We ran r2SCAN meta-GGA on tetragonal CrFeRu2 [P4/mmm, tetragonal] and found that its Cr 3d partial density of states at the Fermi level per eV per Cr atom is 0.85, its Fe 3d partial density of states at the Fermi level per eV per Fe atom is 0.52 and its Ru 4d partial density of states at the Fermi level per eV per Ru atom is 0.88. Experimentally, Sr2InTaO6 (Fm-3m) has a volume of 13.84 Å³/atom (diffraction). When cubic Sr2InTaO6 [Fm-3m, cubic] is calculated with r2SCAN meta-GGA, the volume per atom is 13.7 Å³ per atom. We ran r2SCAN+rVV10 on a HfW2 (100)/AlInN2 (010) [wurtzite (10-10)] junction (remark: this method failed a lab check: work of separation) and found that its W_sep is 4.12 J m⁻². When monoclinic Ba2PuNbO6 [C2/m, monoclinic] is calculated with r2SCAN meta-GGA, the electron DOS effective mass is 0.94 m0, the Nc at room temperature is 2.3e+19 per cm³, the separation between the lowest conduction band and the next one of the same spin is 0.08 eV, the spin splitting between the conduction band edges is 0.34 eV, the hole effective mass is 15 m0 and the m*_DOS,h is 9.9 m0. We ran r2SCAN+rVV10 with HSE06 band edges on orthorhombic BaTiO3 (100)/CaF2 (110), coincidence cell 2 and found that its VBM of BaTiO3 relative to CaF2 is 2.82 eV and its CBM of BaTiO3 relative to CaF2 is -3.16 eV. When cubic Co3PtN [Pm-3m, cubic] is calculated with HSE06 hybrid DFT, the lowest q = 0 optical phonon frequency ν_opt (minus sign if imaginary) is 144.0 cm-1. When tetragonal Sr2IrN [P4/mmm, tetragonal] is calculated with r2SCAN+rVV10, the plasma frequency ωp is 4.22 eV, the RMS Fermi velocity is 5.91 ×10⁵ m/s, the ρλ is 17.4 ×10⁻¹⁶ Ω m², the minimum unscreened plasma frequency is 1.87 eV, the ωp,max is 6.82 eV and the product of bulk resistivity and mean free path (ρ0λ) along the optimal axis is 6.98 ×10⁻¹⁶ Ω m². When orthorhombic LaAu [Pnma, orthorhombic] is calculated with r2SCANh, the formation energy is -0.91 eV/atom.